When LaRuGe (P4/nmm) is calculated with r²SCAN, the volume is 22.2 Å³/atom. When ZrRhZn4 (F-43m) is calculated with r²SCAN, the mean Bader charge (Zr) is 1.51 e, the mean Bader charge (Rh) is -0.80 e and the mean Bader charge (Zn) is -0.18 e. When O₃ScY (R3̄, #148) is calculated with r²SCAN, the magnetic moment is 0.00 μB/atom. When CsLiNd2Se4 (Cmcm) is calculated with r2SCAN+rVV10 shifted to the HSE06 gap (remark: 4f levels left out), the theoretical onset above band gap is 0.40 eV, the onset of direct absorption at 10 per μm is 3.17 eV, the direct absorption at 589 nm is 0.00 per μm and the efficiency of an ideal solar cell 0.5 μm thick by direct absorption is 8.8 %. When Ba3Cu3Sc4O12 (I4/mcm) is calculated with r²SCAN, the electron effective mass is 2.90 m_e. We ran GGA-PBEsol on CoSc₂ (I4/mcm, #140) and found that its lowest optical phonon at the zone centre (negative if imaginary) is 98.32 cm⁻¹. When Br₄I₂Rb₂Te (I4/mmm, #139) is calculated with r2SCAN+rVV10 shifted to the HSE06 gap, the refractive index at 589 nm (across c) is 2.48 and the refractive index at 589 nm (along c) is 3.06. We ran r²SCAN on LaPd₄Si₄Sr (P4/mmm, #123) and found that its quadrupole coupling size (La) is 1.64 MHz, its highest NQR line (La) is 0.352 MHz, its field gradient Vzz (Pd) is 1.87 ×10²¹ V/m², its field gradient's asymmetry (Pd) is 0.21, its quadrupole coupling size (Pd) is 29.9 MHz and its highest NQR line (Pd) is 8.89 MHz. When Cs₄NaPa₃Se₈ (R3̄m, #166) is calculated with r2SCAN+rVV10, the mean Bader basin volume (Cs) is 37.8 Å³, the mean Bader basin volume (Na) is 9.7 Å³, the mean Bader basin volume (Pa) is 22.5 Å³ and the mean Bader basin volume (Se) is 38.2 Å³. We ran r²SCAN on HgPb₂Sn₃Te₆ (C2/m, #12) and found that its formation energy is -0.30 eV/atom. We ran HSE on AuOCl (R-3) and found that its theoretical least direct gap is 2.49 eV, its theoretical band gap with spin-orbit coupling is 2.41 eV and its theoretical least direct gap with spin-orbit coupling is 2.50 eV. When Cl₈InPuSn₂ (P1̄, #2) is calculated with r2SCAN+U, the volume is 32.2 Å³/atom. We ran r2SCAN+U on Sr3CaMnO6 (R-3c) and found that its bulk modulus is 114 GPa. When MnNiRuZn (P4mm, #99) is calculated with r²SCAN, the plasma frequency is 3.91 eV, the rms Fermi velocity is 3.31 ×10⁵ m/s, the resistivity times mean free path is 12.6 ×10⁻¹⁶ Ω m², the lowest plasma frequency is 2.94 eV, the highest plasma frequency is 4.32 eV and the resistivity times mean free path along best axis is 10.6 ×10⁻¹⁶ Ω m². Experimentally, Lu5Si3 (P63/mcm) has a volume of 22.35 Å³/atom (diffraction). When Lu₅Si₃ (P6₃/mcm, #193) is calculated with GGA-PBE, the volume is 22.6 Å³/atom. We ran r²SCAN on CaNi₃Zn₂ (Cmmm, #65) and found that its volume is 14.5 Å³/atom.